Simulation summary

| crystal | space group | case | theory | remark | result | expt. |
|---|---|---|---|---|---|---|
| NbSiC2 | P63mc, hexagonal | - | PBEsol | - | mean density of states in a window of roughly ±0.2 eV centred on E_F 0.430 states/eV per atom; G_VRH 81.42 GPa; modulus of elasticity (Hill average) 215.1 GPa; C11 360.6 GPa; C12 117.3 GPa; C13 113.8 GPa | - |
| HfW2TiSi4 | Pm, monoclinic | +0.5% biaxial strain in the (001) plane | PBEsol | - | mean density of states in a window of roughly ±0.2 eV centred on E_F 0.331 states/eV per atom; energy relative to the unstrained structure 0.635 meV per atom; ⟨σ_∥⟩ (tension positive) 1.671 GPa | - |
| rutile-type iridium oxide | - | - | PBEsol+SOC | - | mean density of states in a window of roughly ±0.2 eV centred on E_F 0.459 states/eV per atom | - |
| Ta | Im-3m | - | r2SCAN | - | mean density of states in a window of roughly ±0.2 eV centred on E_F 1.249 states/eV per atom; Fermi velocity averaged over the Fermi surface 6.210 10⁵ m/s; G_VRH 67.47 GPa; modulus of elasticity (Hill average) 182.2 GPa; C11 274.1 GPa; C12 166.9 GPa | shear modulus = 70 GPa, Young's modulus = 189 GPa (bcc), C11 = 267 GPa (bcc), C12 = 161 GPa (bcc) |
| (101)-oriented ZnIn2 surface | I4/mcm, tetragonal | 8.6 Å film | PBE | - | mean density of states in a window of roughly ±0.2 eV centred on E_F 0.473 states/eV per atom | - |
| InB2N2As | P3m1 | - | r²SCAN+D3(BJ) | - | mean density of states in a window of roughly ±0.2 eV centred on E_F 0.122 states/eV per atom | - |
| A15 Ti3Ir | - | - | r2SCAN | - | mean density of states in a window of roughly ±0.2 eV centred on E_F 1.221 states/eV per atom | - |
| Fe2CoNi | Pmmm | +0.5% uniaxial strain along [010] | LAK | - | mean density of states in a window of roughly ±0.2 eV centred on E_F 0.777 states/eV per atom; Fermi velocity averaged over the Fermi surface 3.546 10⁵ m/s; degree of spin polarisation around E_F -68.29 %; maximum site-projected spin moment 2.891 μ_B | - |
| L10 NiCu | - | - | PBE | doubtful | mean density of states in a window of roughly ±0.2 eV centred on E_F 1.189 states/eV per atom | - |
| (110)-oriented B2 nickel monoaluminide surface | Pm-3m, cubic | 4.1 Å film | PBE | - | mean density of states in a window of roughly ±0.2 eV centred on E_F 0.696 states/eV per atom | - |
| hcp yttrium | P63/mmc, hexagonal | - | r2SCAN | - | mean density of states in a window of roughly ±0.2 eV centred on E_F 1.867 states/eV per atom; Fermi velocity averaged over the Fermi surface 2.845 10⁵ m/s | - |
| cubic Laves phase Rh2La | - | - | r2SCAN | - | mean density of states in a window of roughly ±0.2 eV centred on E_F 0.445 states/eV per atom | - |
| hcp Re | P63/mmc | +1.5% biaxial strain in the (10-10) plane | r2SCAN | - | mean density of states in a window of roughly ±0.2 eV centred on E_F 0.751 states/eV per atom; unscreened plasma energy averaged over polarisation directions 7.561 eV; ρ_0λ averaged over transport directions 6.136 10⁻¹⁶ Ω m²; energy relative to the unstrained structure 13.89 meV per atom; ⟨σ_∥⟩ (tension positive) 9.992 GPa | - |
| Ti2NbC2N | I4mm, tetragonal | - | LDA | - | mean density of states in a window of roughly ±0.2 eV centred on E_F 0.344 states/eV per atom | - |
| rocksalt tantalum carbide | Fm-3m, cubic | - | PBEsol | - | mean density of states in a window of roughly ±0.2 eV centred on E_F 0.313 states/eV per atom; Fermi velocity averaged over the Fermi surface 9.623 10⁵ m/s; unscreened plasma energy averaged over polarisation directions 8.293 eV; ρ_0λ averaged over transport directions 6.961 10⁻¹⁶ Ω m² | plasma energy = 7.9 eV (fit to optical phase data) |
| niccolite (nickel arsenide) | - | at 15 GPa | WC | - | mean density of states in a window of roughly ±0.2 eV centred on E_F 0.469 states/eV per atom; Fermi velocity averaged over the Fermi surface 6.026 10⁵ m/s | - |
| Ru2Ir | P-3m1 | - | PBE | - | mean density of states in a window of roughly ±0.2 eV centred on E_F 0.983 states/eV per atom; Fermi velocity averaged over the Fermi surface 5.747 10⁵ m/s | - |
| hcp hafnium | - | - | rev-vdW-DF2 | - | mean density of states in a window of roughly ±0.2 eV centred on E_F 0.772 states/eV per atom; Fermi velocity averaged over the Fermi surface 3.879 10⁵ m/s | - |
| beta-tin | I41/amd, tetragonal | at 2 GPa | PBEsol | - | mean density of states in a window of roughly ±0.2 eV centred on E_F 0.452 states/eV per atom; Fermi velocity averaged over the Fermi surface 13.17 10⁵ m/s; unscreened plasma energy averaged over polarisation directions 9.356 eV; ħω_p,ab 9.630 eV; c-axis Drude plasma frequency 8.781 eV; ρ_0λ averaged over transport directions 8.067 10⁻¹⁶ Ω m² | - |
| CaF2-type PtGa2 | - | - | PBEsol | - | mean density of states in a window of roughly ±0.2 eV centred on E_F 0.381 states/eV per atom; Fermi velocity averaged over the Fermi surface 10.59 10⁵ m/s; unscreened plasma energy averaged over polarisation directions 8.260 eV; ρ_0λ averaged over transport directions 8.077 10⁻¹⁶ Ω m² | - |
| VTaNbC3 | I4mm | - | PBEsol | - | mean density of states in a window of roughly ±0.2 eV centred on E_F 0.419 states/eV per atom; G_VRH 216.2 GPa; modulus of elasticity (Hill average) 529.2 GPa; C11 619.7 GPa; C12 244.6 GPa; C13 123.6 GPa | - |
| HfTaCN | P3m1 | - | r2SCAN | - | mean density of states in a window of roughly ±0.2 eV centred on E_F 0.178 states/eV per atom; Fermi velocity averaged over the Fermi surface 4.955 10⁵ m/s | - |
| Ni2Ga3 | P-3m1 | - | LDA+SOC | - | mean density of states in a window of roughly ±0.2 eV centred on E_F 0.275 states/eV per atom | - |
| ThCr2Si2-type BaNi2As2 | - | -2.4% uniaxial strain along [110] | PBEsol | - | mean density of states in a window of roughly ±0.2 eV centred on E_F 0.767 states/eV per atom; energy relative to the unstrained structure 1.670 meV per atom; uniaxial normal stress (compression negative) -1.219 GPa | - |
| sudburyite (palladium antimonide) | - | - | PBEsol | doubtful | mean density of states in a window of roughly ±0.2 eV centred on E_F 0.466 states/eV per atom; Fermi velocity averaged over the Fermi surface 7.599 10⁵ m/s | - |
| hcp scandium | - | - | PBE | - | mean density of states in a window of roughly ±0.2 eV centred on E_F 1.917 states/eV per atom; Fermi velocity averaged over the Fermi surface 2.438 10⁵ m/s | - |
| ZrGa3 | I4/mmm, tetragonal | - | optB88-vdW | - | mean density of states in a window of roughly ±0.2 eV centred on E_F 0.292 states/eV per atom; Fermi velocity averaged over the Fermi surface 7.257 10⁵ m/s | - |
| NiAs-type molybdenum mononitride | P63/mmc, hexagonal | -4.5% uniaxial strain along [0001], other dimensions held | PBE | - | mean density of states in a window of roughly ±0.2 eV centred on E_F 0.442 states/eV per atom; Fermi velocity averaged over the Fermi surface 7.102 10⁵ m/s; energy relative to the unstrained structure 53.91 meV per atom; uniaxial normal stress (compression negative) -39.07 GPa | - |
| Hf3VN4 | P4/mmm | - | PBEsol | - | mean density of states in a window of roughly ±0.2 eV centred on E_F 0.486 states/eV per atom; degree of spin polarisation around E_F 25.42 %; G_VRH 160.4 GPa; modulus of elasticity (Hill average) 407.1 GPa; C11 527.6 GPa; C12 260.1 GPa | - |
| NiAg3 | Pm-3m | - | PBEsol | doubtful | mean density of states in a window of roughly ±0.2 eV centred on E_F 0.528 states/eV per atom | - |
| (001)-oriented FeTi2S4 surface | C2/m, monoclinic | 10.1 Å film | r2SCAN | - | mean density of states in a window of roughly ±0.2 eV centred on E_F 0.464 states/eV per atom | - |
| face-centered tetragonal indium | - | at 1.5 GPa | PBE | - | mean density of states in a window of roughly ±0.2 eV centred on E_F 0.459 states/eV per atom; Fermi velocity averaged over the Fermi surface 14.74 10⁵ m/s; unscreened plasma energy averaged over polarisation directions 10.40 eV; ħω_p,ab 10.53 eV; c-axis Drude plasma frequency 10.12 eV; ρ_0λ averaged over transport directions 7.218 10⁻¹⁶ Ω m² | In (I4/mmm) at ambient pressure: plasma energy = 10.9 eV (unrestricted Drude plus two-Lorentz fit) |